Calculated properties

1. CO2 (Pna2_1, #33): PBEsol (remark: without LO-TO splitting) highest zone-center phonon 1234 cm⁻¹; vs expt.: CO2 (alpha-CO2 (cubic), Pa-3): highest zone-centre phonon = 2344 cm⁻¹ (film, 65 K, infrared transmission spectroscopy)
2. NbGaO4 (F-43m, #216): r2SCAN (remark: without LO-TO splitting) highest zone-center phonon 1035 cm⁻¹